First-principles data

compound; symmetry; system; theory; remark; result; measured
rhombohedral Sr2MnUO6; R-3; -; r²SCAN+U fit to orders, mean field; -; mean-field Curie temperature by the fit to orders 44 K; -
luzonite-type In0.25Ga0.75P; -; -; GFN1-xTB (tight binding); -; volume 23.1 Å³ per atom; -
rock-salt LaSb; Fm-3m; -; LDA; -; density of states within about 0.2 eV of the Fermi level 0.148 states/eV per atom; -
monoclinic Na3WN3; Cc; -; r2SCAN; -; static permittivity 9.4; -
trigonal NaIn2S3; P-3m1; -; r²SCAN+rVV10, for the best-conducting or the mean polarisation; -; "photon energy at which transitions between bands give an ε2 of 1 for the best-conducting or the mean polarisation 1.23 eV; energy of the lowest plasmon for the best-conducting or the mean polarisation 1.69 eV"; -
wurtzite germanium carbide; P6_3mc; -; PET-OMAD-S+D3(BJ) (machine-learned potential); -; "mean lattice thermal conductivity at 300 K 261.9 W/(m K); lattice thermal conductivity across the c axis at 300 K 271.9 W/(m K); lattice thermal conductivity along the c axis at 300 K 241.9 W/(m K); mean lattice thermal conductivity at 300 K with a single isotope of each element 912.7 W/(m K)"; -
alpha-elemental tin; -; ε_biax = -1% in the (001) plane; PBEsol; -; "density of states within about 0.2 eV of the Fermi level 0.065 states/eV per atom; shear modulus (Hill average) 21.89 GPa; Young's modulus (Hill average) 56.39 GPa; Poisson's ratio (Hill average) 0.288; longitudinal speed of sound in a polycrystal 3.585 km/s; transverse speed of sound in a polycrystal 1.957 km/s"; "unstrained Sn (I41/amd): shear modulus = 18 GPa, Poisson's ratio = 0.33 (293 K, annealed), longitudinal speed of sound = 3.32 km/s (polycrystal, 295 K), transverse speed of sound = 1.67 km/s (polycrystal, 295 K); unstrained Sn (β, I41/amd): Young's modulus = 49.9 GPa (293 K)"
C54 TiSi2; Fddd; at 12 GPa; PBEsol; -; elastic Debye temperature 786.4 K; TiSi2 (Fddd) at ambient pressure: Debye temperature = 662 K (single crystal, calorimetric, T^3 term of the specific heat)
monoclinic V4WO13; Pm; -; r²SCAN, of the electrons alone, at long wavelengths; -; "refractive index 2.284; birefringence 0.448"; -
orthorhombic CsRa2LuS4; Cmmm; -; r²SCAN+rVV10; -; net moment 0.00 μB per atom; -
SiC: 4H-SiC with 3 C added and 1 Si removed, structure f81ccb; -; -; PBEsol; -; energy from the start -4.41 eV; -
tetragonal K2Li3Bi4; I4/mmm; -; r2SCAN; -; "density 6.30 g/cm³; energy above competing phases 63 meV/atom; cohesive energy 2.17 eV/atom; states at Fermi level 0.30 per eV per atom"; -
O3-LiVO2; -; -; r²SCAN+U; -; "density 4.17 g/cm³; energy above competing phases -46 meV/atom"; density = 4.4 g/cm³
cubic Cs2AgMoF6; Fm-3m; -; r²SCAN+U; -; density 5.28 g/cm³; -
B2 LiAg; -; -; PBE; doubtful; mean Fermi velocity 8.968 10⁵ m/s; -
ScMgPtAu; F-43m; -; r2SCAN; -; net moment 0.00 μB per atom; -
monoclinic Lu4O4SeS; C2/c; -; PBE; -; "density 9.01 g/cm³; cohesive energy 6.54 eV/atom"; -
cubic MnBe; Pm-3m; -; r2SCAN; -; net moment 1.39 μB per atom; -
α-caesium perrhenate; -; -; r2SCAN; -; volume 21.5 Å³ per atom; -
SnSi3C4; P3m1; (11-20) surface, 8.1 Å film; LDA; -; surface ionization energy 5.09 eV; -
Mg4CdSe5; I-4; -; HSEsol; -; "calculated least direct gap 3.10 eV; density 3.82 g/cm³; energy above competing phases 25 meV/atom"; -
triclinic Cs2BiReO6; P-1; -; PBE0; -; band gap by PBE0 3.18 eV; -
antifluorite dilithium sulfide; Fm-3m; -; GW (G₀W₀@PBEsol); -; calculated band gap 4.92 eV; -
MgSe; Cmc21; -; PBE; -; volume 26.9 Å³ per atom; -